Calculated properties

formula	symmetry	system	lab value	functional	remark	result
ordered crystalline InGaZnO4	P2/m, no. 10	diffusion of interstitial Au, q=+1	-	hybrid DFT (HSE06)	r2SCAN's barrier changed by +0.31 eV from the smaller supercell to the larger, so it may not be converged in the cell's size	migration barrier along [0 1 0] 1.03 eV
Mg3Se2S	Cc	-	-	r2SCAN+rVV10	-	modulus of elasticity in shear 18.2 GPa; Young's modulus of elasticity 49.2 GPa; Poisson's ratio (μ) 0.35; crystallographic density Dx 2.93 g/cc; bulk modulus 54.0 GPa; universal anisotropy index A^U 1.4
ZrFe3Si2	C2/m, no. 12	-	-	DFT (r2SCAN)	-	mean Bader basin volume V_Bader of Zr 13.9 Å^3; mean Bader basin volume V_Bader of Fe 12.5 Å^3; mean Bader basin volume V_Bader of Si 15.5 Å^3
Ga2Al2P3N	R3m, no. 160	-	-	PET-OMat-S (machine-learned potential)	-	c44 42.92 GPa; polycrystalline Poisson's ratio ν (Hill average) 0.272; Vickers hardness HV from an empirical formula 7.176 GPa; polycrystalline P-wave velocity 6.655 km/s; polycrystalline transverse sound velocity 3.724 km/s; θD^el 469.2 K
Ge3S2Te4	P3m1, no. 156	at 3 GPa	-	N12-SX	-	DOS near EF (about ±0.2 eV) 0.447 states/eV per atom
MgZnSe2	P3m1	(10-11) surface	-	DFT (r2SCAN)	-	surface formation energy 0.51 J/m²
Na2Pb3NpSe6	C2/m, no. 12	-	-	r2SCAN+rVV10 shifted to the HSE06 gap	-	principal refractive index at 589 nm (20° from a) 3.18; real part of the refractive index at 589 nm with the electric field 5° off the b axis 3.26; n (λ = 589 nm, E at 38° to c) 3.47
Ba3TiS5	I4/mcm, no. 140	Al-for-Ti substitution	-	hybrid DFT (HSE06)	further charges may be stable	(-1/0) thermodynamic transition level above the valence band edge 0.03 eV; (-1/0) thermodynamic transition level below the conduction band edge 2.17 eV
TmInSnCl6	P312	-	-	r2SCAN+rVV10 shifted to the HSE06 gap	-	static refractive index n(0) 1.94; electronic contribution to the dielectric constant 3.78; refractive index at 589 nm 2.02; static electronic birefringence 0.051; double refraction for 589 nm light 0.055; Abbe value 17
Zr3ZnN	Cmcm, no. 63	elements: metals	-	DFT (r2SCAN)	-	E_form of the lowest-energy stoichiometric antisite pair 3.36 eV
BaPd4BiAs2	P4/mmm, no. 123	-	-	DFT (r2SCAN)	-	formation energy per atom -0.57 eV per atom
Rb2TcCl4F2	C2/m	-	-	r2SCAN+rVV10	-	electron effective mass mn* (density of states) 20 m_0; conduction band effective density of states Nc at 300 K 2.3e+21 cm⁻³; energy offset of the next same-spin conduction band 0.46 eV; hole effective mass mp* 6.3 m_0; valence band DOS mass 9.5 m_0; valence-band effective DOS at 300 K 7.4e+20 cm⁻³
C8H10N4O5	P-1, no. 2	-	-	r2SCAN+rVV10 shifted to the HSE06 gap	-	absorption threshold for vertical transitions at α = 1 μm⁻¹ 4.24 eV; calculated E_onset − Eg 0.09 eV; absorption threshold for vertical transitions at α = 10 μm⁻¹ 4.81 eV; direct optical absorption coefficient α at λ = 589 nm 0.00 per μm; theoretical maximum power conversion efficiency of a 0.5 μm thick solar cell from direct absorption 0.0 %
LaBiRu2O7	Imma	-	-	DFT (r2SCAN)	-	mean Bader basin volume V_Bader of La 17.4 Å^3; mean Bader basin volume V_Bader of Bi 16.8 Å^3; mean Bader basin volume V_Bader of Ru 11.2 Å^3; mean Bader basin volume V_Bader of O 12.1 Å^3
Ti5WGa4	P4/mmm, no. 123	-	-	DFT (r2SCAN)	-	L* (CIELAB colour) 78; CIELAB red-green coordinate a* 1; b* value 2; colour coordinate C* (CIELAB) 2
TiSnO4	Pmma, no. 51	-	-	r2SCAN+U	-	crystallographic density Dx 5.07 g/cc
wurtzite ZnO	P6_3mc, no. 186	Al-for-Zn substitution paired with a Li-for-Zn substitution	-	DFT (r2SCAN)	Li_Zn probably holds its hole too weakly here	Eb (energy cost of separating the pair) for Al_Zn⁺¹ + Li_Zn⁻¹ ⇌ (Al_Zn-Li_Zn)⁰ 0.53 eV
monoclinic RbTaO3	C2/m	-	-	r2SCAN shifted to the HSE06 gap	-	static refractive index n(0) 1.86; electronic contribution to the dielectric constant 3.46; refractive index at 589 nm 1.90; static electronic birefringence 0.013; double refraction for 589 nm light 0.013; Abbe value 35
MgLaNi2P2	P-3m1, no. 164	(11-20)-plane biaxial strain: -1.5%	-	PBEsol+DMFT	-	calculated band-gap energy 0.00 eV
Rh(001)/fluorite-structured SrF2(111)	-	-	-	r2SCAN+rVV10 with HSE06 band edges	-	φBn 3.85 eV
Sc4Ni2IrCu	R-3m, no. 166	-	-	DFT (r2SCAN)	-	3d-projected electron count per Cu site in the occupied bands 9.7; DOS-weighted average of E − EF over occupied Cu 3d states -3.43 eV
α-AgGaO2	R-3m, no. 166	-	-	DFT-PBEsol	-	electron band mass 0.33 m_0
Ca4PdGa	C2/c, no. 15	-	-	DFT (r2SCAN)	-	4d-projected electron count per Pd site in the occupied bands 9.7; DOS-weighted average of E − EF over occupied Pd 4d states -3.10 eV; 4s-projected electron count per Ga site in the occupied bands 1.7; DOS-weighted average of E − EF over occupied Ga 4s states -5.80 eV; 4p-projected electron count per Ga site in the occupied bands 3.7; DOS-weighted average of E − EF over occupied Ga 4p states -1.08 eV
CuMn2O4	I41/amd	-	CuMn2O4 (Fd-3m): volume 10.25 Å³/atom (diffraction)	r2SCAN+U	-	V/N 10.6 Å³ per atom